1. C14 Laves phase Mn2Th (#194): r2SCAN bulk modulus 61 GPa
2. Cu2MgSc (#194): r2SCAN bulk modulus 86 GPa
3. Fe2Ba2O5 (#123): r2SCAN+U bulk modulus 126 GPa
4. Zn2Ni5Ta (#139): r2SCAN bulk modulus 200 GPa
5. FeIr3 (Pmmm): r2SCAN bulk modulus 306 GPa
6. zinc-blende InAs (F-43m): PBE+D3 bulk modulus 54 GPa [expt.: bulk modulus = 58 GPa]
7. InAuPr (#189): r2SCAN bulk modulus 83 GPa
8. Al2BaTe4 (#66): r2SCAN+rVV10 bulk modulus 26 GPa
9. Co4Sr3BaO12 (#1): r2SCAN+U bulk modulus 88 GPa
10. ZrSb2 (Pnnm): r2SCAN bulk modulus 86 GPa
11. SnV6O8F6 (C2/m): r2SCAN bulk modulus 115 GPa
12. Ga2Pt2NiMnTi2 (#115): r2SCAN bulk modulus 155 GPa
13. BaGe2S5 (#227): r2SCAN+rVV10 bulk modulus 34 GPa
14. BaAg3Al5 (Cmcm): r2SCAN bulk modulus 71 GPa
15. InTi2Hf (#123): r2SCAN bulk modulus 102 GPa
16. Ru3TaSi2 (#123): r2SCAN bulk modulus 277 GPa
17. NaAlSi3O8 (P-1): r2SCAN bulk modulus 62 GPa [expt.: bulk modulus = 55 GPa (low albite, single crystal, high-pressure X-ray diffraction)]
18. melilite-type Be2Ho2SiO7: r2SCAN bulk modulus 178 GPa
19. SmI3O9 (#14): r2SCAN bulk modulus 33 GPa
20. In2RhZr (#139): r2SCAN bulk modulus 112 GPa
21. CuY2KS4 (#63): r2SCAN+rVV10 bulk modulus 61 GPa
22. AlCd2AgSe4 (#121): PBEsol bulk modulus 56 GPa
23. RuNbSi2 (#62): LDA bulk modulus 231 GPa
24. Al3As2Bi (#44): PBEsol bulk modulus 61 GPa
25. AlPdRh2 (#123): HSE06 bulk modulus 223 GPa
26. Cu2FeInS4 (I-42m): r2SCAN bulk modulus 80 GPa
27. Ga4CO4 (Cmc21): SevenNet-0+D3(BJ) (machine-learned potential) bulk modulus 110 GPa
28. RhSrBN (#129): r2SCAN bulk modulus 129 GPa
29. V2O5 (#85): r2SCAN bulk modulus 31 GPa [expt.: V2O5 (Pmmn): bulk modulus = 50 GPa]
30. (C4H6O2N2)(C2H2O4)·2H2O (#2): r2SCAN+rVV10 bulk modulus 21 GPa
31. FeHf2Ge (#11): r2SCAN bulk modulus 138 GPa
32. delafossite GaAgO2 (#166): LDA, Reuss's bound, as under hydrostatic pressure bulk modulus 169 GPa [expt.: bulk modulus = 169 GPa (3-layer polytype, powder, synchrotron XRD to 9.7 GPa)]